Computed values

According to DFT (PBEsol), PtSTe in F-43m has a cell length a of 10.58 Å, a theoretical density of 7.953 g/cc and an avg. NN distance r_NN of 2.485 Å. At the DFT (r2SCAN) level, AlPt₂Sc in Pmmm shows a plasma frequency of 5.79 eV, an rms Fermi velocity ⟨v_F²⟩^(1/2) of 7.90 ×10⁵ m/s, a product of electrical resistivity ρ and carrier mean free path λ of 12.1 ×10⁻¹⁶ Ω m², a minimum plasma energy ħω_p of 4.07 eV, a maximum plasma frequency of 7.41 eV and a resistivity scaling figure of merit ρλ for the best axis of 7.56 ×10⁻¹⁶ Ω m². According to hybrid DFT (HSE06), FeMnPo₂ in Pccm has a computed bandgap energy of 1.26 eV. According to DFT (r2SCAN), Y₆SiP₂S₃ in C2/m has a V_zz at the P nucleus of 0.66 ×10²¹ V/m² and a P-site field-gradient asymmetry parameter of 0.28. At the r2SCAN with spin–orbit coupling level, PtGeSe in Pca21 (remark: The undoped crystal's own electrons and holes change the coefficient by 10 μV/K or more up to 10¹⁸ per cm³ at 600 K and up to 10¹⁹ at 900 K, and the second set's often at heavier doping and lower temperature too. Those values, of which some even have their sign reversed, hang on the gap, and on giving electrons and holes the same relaxation time. r2SCAN usually makes a gap too narrow. HSE06 gives these bands a gap of 0.86 eV) shows an intrinsic thermopower at 300 K with a scattering rate proportional to the density of states of -751 uV/K, an intrinsic thermopower at 600 K with a scattering rate proportional to the density of states of -449 uV/K and an intrinsic thermopower at 900 K with a scattering rate proportional to the density of states of -312 uV/K. At the r2SCAN shifted to the HSE06 gap level, RuZnAgF₆ in P-31c shows a computed optical absorption onset relative to E_g of 0.01 eV, a photon energy at which the direct absorption coefficient reaches 10 μm⁻¹ of 5.28 eV, an α_dir(589 nm) of 0.00 per μm and a maximum theoretical PV efficiency for a 0.5-micrometer-thick absorber (direct absorption only) of 4.8 %. According to DFT (r2SCAN), Ga₃Zn₄PdBa₂ in P-4m2 has a real part of the relative permittivity at 633 nm of -5.7 and an imaginary dielectric function ε_2(633 nm) of 18. According to r2SCAN+U, Fe₂₂Ni₇O₄₀ in P-1 has a ΔH_f of -1.62 eV atom⁻¹. According to hybrid DFT (HSE06), NaAc2PtO6 in P21/c has a magnitude of the largest Pt magnetic moment within atomic spheres of 0.38 Bohr magnetons and a magnitude of the largest O magnetic moment within atomic spheres of 0.11 Bohr magnetons. At the MACE-MPA-0 (machine-learned potential) level, OsSi2 in Fm-3m (on the lattice of FeSi2) shows a lowest zone-centre optic mode frequency (negative when imaginary) of 365.7 1/cm. At the DFT (r2SCAN) level, Pd₃Ni₃Mo in P6₃/m shows a L* value of 86, a colour parameter a* of -1, a colour coordinate b* of 1 and a chroma (C*_ab) of 1. At the hybrid DFT (HSE06) level, a Zn dopant on an Al site (13-fold site) in Al₁₆Ir₇Ti₆ in Fm-3m (1 out of 16) shows a substitutional energy of 1.25 eV. According to DFT (r2SCAN), ZrBaSi₃O₉ in P-6c2 (remark: without LO-TO splitting) has a highest-frequency Γ mode without LO–TO splitting of 1120 1/cm. At the r2SCAN+D3(BJ) level, CuSiO3 in Pmma (remark: not the ground state) shows a cell length a of 8.610 Å, a b-axis length of 2.832 Å and a unit-cell parameter c of 4.598 Å. As measured, CuSiO3 (Pmma) has a = 8.774, b = 2.833, c = 4.636 Å (orthorhombic, CuGeO3 type, powder, standard setting, X-ray diffraction, on the paper's own axes). At the hybrid DFT (HSE06) level, CdMnP in P4/nmm (remark: without LO-TO splitting) shows a highest-frequency Γ mode without LO–TO splitting of 297 1/cm. According to DFT (r2SCAN), SnPt₄Mg₃ in I4/mmm has a ΔH_f of -0.79 eV atom⁻¹. At the hybrid DFT (HSE06) level, a neutral Sn vacancy (site 1 of 3) in Sr2CaZn3Sn4 in P-4m2 (30-atom cell) shows a mean density of states in a window of roughly ±0.4 eV centred on E_F of 0.218 states/eV per atom. According to hybrid DFT (HSE06), K2NpPuTe4 in P2/m has a computed minimum direct band gap of 1.72 eV. At the DFT (r2SCAN) level, AuRhTa in Imm2 shows a wavelength at the reflectance minimum of 720 nm and a R_min at the reflectivity dip of 43 %. According to DFT (r2SCAN), Au3SnSb2 in I4/mmm has a per-atom electron population of the occupied Au(5d) states of 9.6, an occupied Au 5d band center relative to the Fermi level of -4.80 eV, a per-atom electron population of the occupied Sn(5s) states of 1.8, an occupied Sn 5s band center relative to the Fermi level of -6.91 eV, a per-atom electron population of the occupied Sn(5p) states of 2.4 and an occupied Sn 5p band center relative to the Fermi level of -3.57 eV. At the DD-RSH-CAM level, an In dopant on a Cd site in ZnCd₂Te₃ in Cc (at (0.0, 0.25, 0.5), Wyckoff 4a) (remark: further charges may be stable) shows a (+/−) level relative to the valence band maximum of 2.10 eV and a (+/−) level's depth below the conduction band minimum of 0.08 eV. According to DFT (r2SCAN), Ga₄Ir₄Sr₃ in I-43m has an atomic volume of 21.2 Å^3/atom. According to DFT (r2SCAN), Co₆LaSi₆ in P6/mmm has a small-sphere absorption in water over the 400–700 nm range of 13 μm²/μm³ and a small-sphere absorption in water over the 700–1350 nm range of 5.3 μm²/μm³. At the DFT (r2SCAN) level, Na₂In₂(HPO₄)₄·H₂O in P-1 shows an electron effective mass m_e* at 18° to [10−1] of 0.47 m_0, an electron effective mass m_e* at 13° to [101] of 0.49 m_0 and a conduction-band effective mass 16° off the ac-plane normal of 0.57 m_0.